Simulation summary

r2SCAN meta-GGA predicts that NiTaGe in Pnma, #62 has an energy above hull of 0.0 meV/atom, a cohesive energy of 5.95 eV/atom, a states at Fermi level of 0.45 per eV per atom, an unenhanced Sommerfeld coefficient of 3.18 mJ/(mol K²), a density of 12.37 g/cm³ and a formation energy with spin-orbit coupling of -0.449 eV/atom.
GGA-PBEsol predicts that NiRh in P4/mmm, #123 has an entropy at 298.15 K of 60.72 J/(mol K).
PET-OMAD-S (machine-learned potential) gives AlB3P4 in Cm, #8 a mean linear thermal expansion coefficient at 300 K of 1.911 10⁻⁶/K, a mean Grüneisen parameter at 300 K of 0.355, a heat capacity at constant pressure at 300 K of 136.40 J/(mol K) and an entropy at 298.15 K of 112.80 J/(mol K).
In the lab, Rh2Sr (Fd-3m) shows a Sommerfeld coefficient of 27.3 mJ/(mol K²) (by heat capacity, on a polycrystal) and a density of 8.605 g/cm³ (Cu2Mg type (C15)). r2SCAN meta-GGA gives C15 Rh2Sr an energy above hull of 0.0 meV/atom, a cohesive energy of 4.50 eV/atom, a states at Fermi level of 0.78 per eV per atom, an unenhanced Sommerfeld coefficient of 5.52 mJ/(mol K²) and a density of 8.56 g/cm³.
r2SCAN+rVV10 gives a-Ge-Se-Sb-Te (28 at.% Se, 17 at.% Sb and 10 at.% Te, balance Ge) (remark: a learned potential made the glass) a vibrational entropy at 300 K of 4.99 k_B per atom and a zero-point energy of 24.8 meV/atom.
PBEsol+DMFT predicts that ordered Ni5Al0.5Ga0.5As in I4/mmm, #139 has an electronic heat capacity coefficient γ of 3.283 mJ/(mol K²).
r2SCAN+U gives K2NiF4 in I4/mmm a vibrational entropy (50 K) of 14.7 J/(mol K), a vibrational entropy (100 K) of 58.1 J/(mol K), a vibrational entropy (200 K) of 139.3 J/(mol K), a vibrational entropy (298 K) of 198.8 J/(mol K), a vibrational entropy (600 K) of 313.6 J/(mol K) and a vibrational entropy (1000 K) of 401.1 J/(mol K).
PBEsol+DMFT predicts that Ir3PtNi2 in P3m1 has an electronic heat capacity coefficient γ of 41.268 mJ/(mol K²).
r2SCAN meta-GGA predicts that AgCaSr in Cmcm, #63 has an energy above hull of 73 meV/atom, a cohesive energy of 2.39 eV/atom, a states at Fermi level of 0.81 per eV per atom, an unenhanced Sommerfeld coefficient of 5.70 mJ/(mol K²) and a density of 3.82 g/cm³.
r2SCAN meta-GGA gives In2AuMg3La3 in P-62m, #189 an energy above hull of 12 meV/atom, a cohesive energy of 3.38 eV/atom, a states at Fermi level of 0.93 per eV per atom, an unenhanced Sommerfeld coefficient of 19.62 mJ/(mol K²), a density of 6.11 g/cm³ and a formation energy with spin-orbit coupling of -0.596 eV/atom.
Experimentally, MgB4 (Pnma) has a heat capacity of 70.333 J/(mol K) (powder, 298.15 K, low-temperature calorimetry). r2SCAN meta-GGA gives MgB4 in Pnma an isochoric heat capacity (50 K) of 4.0 J/(mol K), an isochoric heat capacity (100 K) of 16.0 J/(mol K), an isochoric heat capacity (200 K) of 44.0 J/(mol K), an isochoric heat capacity (298 K) of 68.0 J/(mol K), an isochoric heat capacity (600 K) of 103.5 J/(mol K) and an isochoric heat capacity (1000 K) of 116.0 J/(mol K).
r2SCAN meta-GGA predicts that AgSrSeF in P4/nmm, #129 has an isochoric heat capacity (50 K) of 39.6 J/(mol K), an isochoric heat capacity (100 K) of 70.4 J/(mol K), an isochoric heat capacity (200 K) of 89.6 J/(mol K), an isochoric heat capacity (298 K) of 94.8 J/(mol K), an isochoric heat capacity (600 K) of 98.4 J/(mol K) and an isochoric heat capacity (1000 K) of 99.2 J/(mol K).
In the lab, Pd2CaGe2 (I4/mmm) shows a Sommerfeld coefficient of 8.8 mJ/(mol K²) (from 0.45 to 4.0 K, from the heat capacity, on a single crystal). r2SCAN meta-GGA gives Pd2CaGe2 in I4/mmm, #139 an energy above hull of 0.0 meV/atom, a cohesive energy of 4.34 eV/atom, a states at Fermi level of 0.50 per eV per atom, an unenhanced Sommerfeld coefficient of 5.85 mJ/(mol K²) and a density of 7.05 g/cm³.
As measured, Ta2Se (P4/nmm) has a Sommerfeld coefficient of 12.39 mJ/(mol K²) (from the low-temperature heat capacity, on a polycrystal). r2SCAN meta-GGA gives Ta2Se in C2/m, #12 an energy above hull of 47 meV/atom, a cohesive energy of 6.63 eV/atom, a states at Fermi level of 0.50 per eV per atom, an unenhanced Sommerfeld coefficient of 3.51 mJ/(mol K²), a density of 13.2 g/cm³ and a formation energy with spin-orbit coupling of -0.490 eV/atom.
r2SCAN meta-GGA gives Zn5La2Si3 in P-4m2, #115 an energy above hull of 113 meV/atom, a cohesive energy of 3.32 eV/atom, a states at Fermi level of 0.31 per eV per atom, an unenhanced Sommerfeld coefficient of 7.2 mJ/(mol K²) and a density of 6.08 g/cm³.
r2SCAN meta-GGA predicts that Al2RhNb in P4/mmm, #123 has a lowest optical phonon at the zone centre (negative if imaginary) of 145.5 cm⁻¹, a mean linear thermal expansion coefficient at 300 K of 7.830 10⁻⁶/K, a mean Grüneisen parameter at 300 K of 1.661, a heat capacity at constant pressure at 300 K of 90.80 J/(mol K) and an entropy at 298.15 K of 100.92 J/(mol K).
PBEsol+DMFT predicts that NbPt2 in I4/mmm has an electronic heat capacity coefficient γ of 3.828 mJ/(mol K²).
PET-OMAD-S (machine-learned potential) predicts that InPS in P2_1/m, #11 has a lowest optical phonon at the zone centre (negative if imaginary) of 44.30 cm⁻¹, a mean linear thermal expansion coefficient at 300 K of 13.34 10⁻⁶/K, a mean Grüneisen parameter at 300 K of 1.252, a heat capacity at constant pressure at 300 K of 70.23 J/(mol K) and an entropy at 298.15 K of 96.63 J/(mol K).
PET-OMAD-S (machine-learned potential) predicts that HfSiC2 in P63mc has a lowest optical phonon at the zone centre (negative if imaginary) of 46.01 cm⁻¹, a mean linear thermal expansion coefficient at 300 K of 4.179 10⁻⁶/K, a thermal expansion coefficient across the c axis at 300 K of 8.532 10⁻⁶/K, a thermal expansion coefficient along the c axis at 300 K of -4.527 10⁻⁶/K, a mean Grüneisen parameter at 300 K of 0.943 and a heat capacity at constant pressure at 300 K of 69.92 J/(mol K).
r2SCAN+rVV10 predicts that Ba3Si2P4 in C2/c has an isochoric heat capacity (50 K) of 67.5 J/(mol K), an isochoric heat capacity (100 K) of 126.0 J/(mol K), an isochoric heat capacity (200 K) of 181.8 J/(mol K), an isochoric heat capacity (298 K) of 202.5 J/(mol K), an isochoric heat capacity (600 K) of 218.7 J/(mol K) and an isochoric heat capacity (1000 K) of 222.3 J/(mol K).
PBEsol+DMFT gives CoFe2B2 in Immm, #71 an electronic heat capacity coefficient γ of 43.565 mJ/(mol K²).
r2SCAN meta-GGA predicts that Ni3CoSc2 in R-3m, #166 has an energy above hull of 44 meV/atom, a cohesive energy of 4.85 eV/atom, a states at Fermi level of 0.60 per eV per atom, an unenhanced Sommerfeld coefficient of 8.52 mJ/(mol K²) and a density of 6.67 g/cm³.
r2SCAN meta-GGA gives Pd2ZrSc in Fm-3m, #225 an energy above hull of 56 meV/atom, a cohesive energy of 5.22 eV/atom, a states at Fermi level of 0.81 per eV per atom, an unenhanced Sommerfeld coefficient of 7.64 mJ/(mol K²) and a density of 7.93 g/cm³.
PBEsol+DMFT predicts that the (001) surface of Hf2VC3 in I4/mmm (13.3 Å film) has an electronic heat capacity coefficient γ of 4.950 mJ/(mol K²).
Experiment gives Ag (Fm-3m) a density of 10.5 g/cm³ (cubic close-packed), a bulk modulus of 105 GPa and a heat capacity of 6.095 cal/(mol K) (fcc). r2SCAN meta-GGA gives fcc Ag a density at 300 K of 10.16 g/cm³, a static bulk modulus of 103 GPa, a bulk modulus at 0 K of 100 GPa, a bulk modulus at 300 K of 93 GPa, a heat capacity at constant pressure at 300 K of 25.8 J/(mol K) and a specific heat at 300 K of 0.239 J/(g K).
r2SCAN meta-GGA predicts that CuFeTi2 in P4/mmm, #123 has an energy above hull of 30 meV/atom, a cohesive energy of 4.64 eV/atom, a states at Fermi level of 0.78 per eV per atom, an unenhanced Sommerfeld coefficient of 7.32 mJ/(mol K²) and a density of 6.43 g/cm³.
r2SCAN meta-GGA gives In4Au2Ca3 in C2/m, #12 an energy above hull of 26 meV/atom, a cohesive energy of 3.20 eV/atom, a states at Fermi level of 0.41 per eV per atom, an unenhanced Sommerfeld coefficient of 8.64 mJ/(mol K²), a density of 7.11 g/cm³ and a formation energy with spin-orbit coupling of -0.691 eV/atom.
GGA-PBEsol predicts that YInSc2N4 in P2/m, #10 has a lowest optical phonon at the zone centre (negative if imaginary) of 113.4 cm⁻¹, a mean linear thermal expansion coefficient at 300 K of 8.884 10⁻⁶/K, a mean Grüneisen parameter at 300 K of 1.874, a heat capacity at constant pressure at 300 K of 163.04 J/(mol K) and an entropy at 298.15 K of 155.20 J/(mol K).
Measurements on FeGe (P213) find a Sommerfeld coefficient of 10.6 mJ/(mol K²) (at low temperatures, from the heat capacity, on single crystals). PBEsol+DMFT predicts that B35 FeGe has an electronic heat capacity coefficient γ of 40.20 mJ/(mol K²).
PBEsol+DMFT predicts that a (001) film of CuAg2Co2 (thickness t ≈ 11 Å (ordered-cell indices), In substitution at the outermost Ag sites) has an electronic heat capacity coefficient γ of 65.65 mJ/(mol K²).
r2SCAN meta-GGA gives InAu5La in P4/nmm, #129 an energy above hull of 0.0 meV/atom, a cohesive energy of 3.92 eV/atom, a states at Fermi level of 0.44 per eV per atom, an unenhanced Sommerfeld coefficient of 7.21 mJ/(mol K²), a density of 14.3 g/cm³ and a formation energy with spin-orbit coupling of -0.581 eV/atom.
r2SCAN meta-GGA predicts that ordered Ba0.5Sr0.5AuP in P-3m1, #164 has an energy above hull of 1 meV/atom, a cohesive energy of 3.95 eV/atom, a states at Fermi level of 0.08 per eV per atom, an unenhanced Sommerfeld coefficient of 0.54 mJ/(mol K²), a density of 7.71 g/cm³ and a formation energy with spin-orbit coupling of -1.054 eV/atom.